Computed values

Task: estimate the r2SCAN+rVV10 result for AgBiSnTe3 in P21/m.
Answer: hydrostatic bulk modulus 33.7 GPa

Measurements on MnSO3 (phase not stated) find a density of 4 g/cm³ (298 K).
Task: estimate the r2SCAN+U result for MnSO<sub>3</sub> in R-3.
Answer: energy above hull 89 meV/atom and density 3.46 g/cm³

Task: estimate the r²SCAN result for ScHfRh2 in Fm-3m.
Answer: unscreened plasma energy of free electrons 5.92 eV, lowest plasmon 12.16 eV, plasmonic quality −ε1/ε2 at 633 nm 0.22, sunlight absorbed by an opaque piece 43 %, daylight through a 10 nm film 47 % and mean interband ε2 from 800 to 2500 nm 18

Task: estimate the r²SCAN result for Ag<sub>5</sub>H<sub>4</sub>F in R-3m.
Answer: electron effective mass 0.08 m_e

Q: What does HSE06 give for CaPtZnAl<sub>2</sub> in I4mm?
A: The bulk modulus is 75 GPa.

Q: What does r²SCAN give for LiMgSn in F-43m?
A: The width of the clear window above the lowest plasmon is 0.00 eV, the width of the hyperbolic range of photon energy is 0.00 eV, the chroma C* is 52, the lightness L* is 50, the redness a* is 23 and the yellowness b* is -47.

Q: What does r²SCAN give for Ba<sub>2</sub>Ir<sub>3</sub> in Cmce?
A: The plasma frequency is 3.66 eV, the rms Fermi velocity is 4.98 ×10⁵ m/s, the resistivity times mean free path is 20.0 ×10⁻¹⁶ Ω m², the lowest plasma frequency is 0.57 eV, the highest plasma frequency is 4.98 eV and the resistivity times mean free path along best axis is 11.0 ×10⁻¹⁶ Ω m².

Q: What does r²SCAN give for V<sub>4</sub>AuGa in Cmmm?
A: The calculated band gap is 0.00 eV.

Task: estimate the r²SCAN result for Ba<sub>2</sub>Pd<sub>3</sub>AuIn<sub>4</sub> in P-4m2.
Answer: absorption of a small sphere in water (400 to 700 nm) 33 μm²/μm³ and absorption of a small sphere in water (700 to 1350 nm) 4.8 μm²/μm³

Task: estimate the r²SCAN result for Ti<sub>3</sub>Nb<sub>2</sub>Ir in Cmmm.
Answer: absorption of a small sphere in water (400 to 700 nm) 11 μm²/μm³ and absorption of a small sphere in water (700 to 1350 nm) 4.4 μm²/μm³

Q: What does r²SCAN give for Ba2SnO4 in Pbam (on the lattice of Ba2PtO4)?
A: The lowest optical phonon at the zone centre (negative if imaginary) is 66.60 cm⁻¹.

Task: estimate the PBEsol result for MnTiMoCo in P4mm.
Answer: density of states within about 0.2 eV of the Fermi level 0.735 states/eV per atom, mean Fermi velocity 2.777 10⁵ m/s, spin polarisation near the Fermi level 5.39 %, largest spin moment on one atom 1.967 μB, magnetocrystalline anisotropy (positive for an easy axis) -0.019 meV/atom and magnetocrystalline anisotropy per volume (positive for an easy axis) -0.233 MJ/m³

Q: What does r²SCAN give for ScNb<sub>3</sub>C<sub>4</sub> in Pm-3m?
A: The magnetic moment is 0.00 μB/atom.

Task: estimate the r2SCAN+rVV10 result for amorphous C60B18N17H5 at 2.467 g/cm³ (remark: a learned potential made the glass; this method failed its lab check; its conductivities tend to be low).
Answer: Allen-Feldman thermal conductivity at 300 K 1.75 W/(m K) and thermal diffusivity at 300 K 0.882 mm²/s

Q: What does HSE06 give for the Fe–Al complex (Fe<sub>i</sub>–Al<sub>Si</sub>) in Si?
A: The binding energy (positive if they attract) (Fermi level at the valence band's top) is 0.83 eV, the binding energy (positive if they attract) (Fermi level at mid-gap) is 0.66 eV, the binding energy (positive if they attract) (Fermi level at the conduction band's bottom) is 0.25 eV and the binding energy (positive if they attract) (between neutral defects) is 1.39 eV.

In experiments on MgSe (cubic), the density is 4.2 g/cm³. In experiments on MgSe (phase not stated), the cohesive energy is 662 kJ/mol (heats of formation).
Task: estimate the r2SCAN+rVV10 result for MgSe in I4/m.
Answer: energy above hull 129 meV/atom, cohesive energy 3.60 eV/atom and density 2.81 g/cm³

Q: What does r²SCAN give for Hf<sub>4</sub>NiAuP<sub>2</sub> in Pm?
A: The colour CIELAB (L*) is 71, the colour CIELAB (a*) is 3, the colour CIELAB (b*) is 0.00 and the colour CIELAB (C*) is 3.

Experiment gives GaS (P63/mmc) a thermal conductivity of 10 W/(m K) (single crystal, in the basal plane, 295 K, steady-state heat flow).
Q: What does r2SCAN+rVV10 give for GaS in R-3m?
A: The lattice thermal conductivity along a at 300 K by the Boltzmann equation in r2SCAN is 33.02 W/(m K), the lattice thermal conductivity along b at 300 K by the Boltzmann equation in r2SCAN is 33.02 W/(m K), the lattice thermal conductivity along c at 300 K by the Boltzmann equation in r2SCAN is 2.70 W/(m K), the free path beyond which half of the heat is carried at 300 K by the Boltzmann equation in r2SCAN is 97.5 nm, the mean lattice thermal conductivity with one isotope of each element at 300 K by the Boltzmann equation in r2SCAN is 24.09 W/(m K) and the share of the heat-carrying phonons' scattering that is by four-phonon collisions at 300 K by the Boltzmann equation in r2SCAN is 10.8 %.

Task: estimate the HSE06 result for the vacancy–Si complex (V<sub>Hf</sub>–Si<sub>Hf</sub>) in zircon-type HfSiO<sub>4</sub> (remark: the host may rearrange around Si_Hf–v_Hf(+1); another spin is within 0.1 eV).
Answer: net spin moment (charge +1) 3 μB

Task: estimate the r2SCAN+U and HSE06 result for NiVF<sub>6</sub> in P-1.
Answer: highest polar longitudinal frequency 738 cm-1

Task: estimate the r2SCAN with HSE06 band edges result for the largely disordered Y<sub>3</sub>Tl/a-HfSiO<sub>4</sub> interface (remark: a learned potential made the glass; doubtful).
Answer: hole barrier 5.119 eV

Q: What does HSE06 give for Li<sub>6</sub>NBr<sub>3</sub> in Ibca?
A: The calculated band gap is 3.49 eV.

Task: estimate the r2SCAN+rVV10 result for ordered Ge<sub>0.4</sub>Si<sub>0.6</sub>Se in C2/m.
Answer: formation energy -0.22 eV/atom

Task: estimate the r²SCAN result for Ag<sub>3</sub>Sb<sub>3</sub>O<sub>6</sub>(PO<sub>4</sub>)<sub>2</sub> in P2<sub>1</sub>/c.
Answer: electrons per atom (filled shells, P 3p) 1.1, band centre from the valence band top (filled shells, P 3p) -6.41 eV, electrons per atom (filled shells, O 2p) 5.1 and band centre from the valence band top (filled shells, O 2p) -3.89 eV

Task: estimate the r2SCAN+rVV10 result for C<sub>2</sub>H<sub>8</sub>AuBrN<sub>4</sub>S<sub>2</sub> in C2/c.
Answer: electron effective mass 1.20 m_e

Q: What does r²SCAN give for ScAsTe in Pnma?
A: The density is 6.09 g/cm³, the energy above competing phases is 53 meV/atom and the cohesive energy is 4.16 eV/atom.

Q: What does r²SCAN give for AgNbS3 in Cmcm?
A: The field gradient Vzz (Ag) is -15.9 ×10²¹ V/m², the field gradient's asymmetry (Ag) is 0.21, the field gradient Vzz (Nb) is 3.67 ×10²¹ V/m², the field gradient's asymmetry (Nb) is 0.95, the quadrupole coupling size (Nb) is 28.4 MHz and the highest NQR line (Nb) is 4.37 MHz.

Q: What does r²SCAN give for BaCdO<sub>2</sub> in Pnma?
A: The rms displacement at 298 K (Ba, a) is 0.086 Å, the rms displacement at 298 K (Ba, b) is 0.082 Å, the rms displacement at 298 K (Ba, c) is 0.086 Å, the rms displacement at 298 K (Cd, a) is 0.085 Å, the rms displacement at 298 K (Cd, b) is 0.089 Å and the rms displacement at 298 K (Cd, c) is 0.080 Å.

Q: What does HSEsol+SOC give for IrPdCuGa in F-43m (remark: without LO-TO splitting)?
A: The highest zone-center phonon is 223 cm-1.

Task: estimate the r²SCAN result for Ag<sub>2</sub>Cr<sub>2</sub>SnS<sub>6</sub> in C2/m (T/K = 300).
Answer: cubic forces at classical thermal displacements percent of harmonic 17, four phonon percent of heat carrying phonons scattering 18 and tunnelling percent of conductivity 2

Q: What does HSE06 give for UCo5Si3 in P4/mmm (+1.5% biaxial strain in the (001) plane)?
A: The calculated band gap is 0.00 eV.

Q: What does r2SCAN+rVV10 give for RbAg<sub>3</sub>Br<sub>6</sub> in P1?
A: The states at the Fermi level is 0.14 per eV per atom.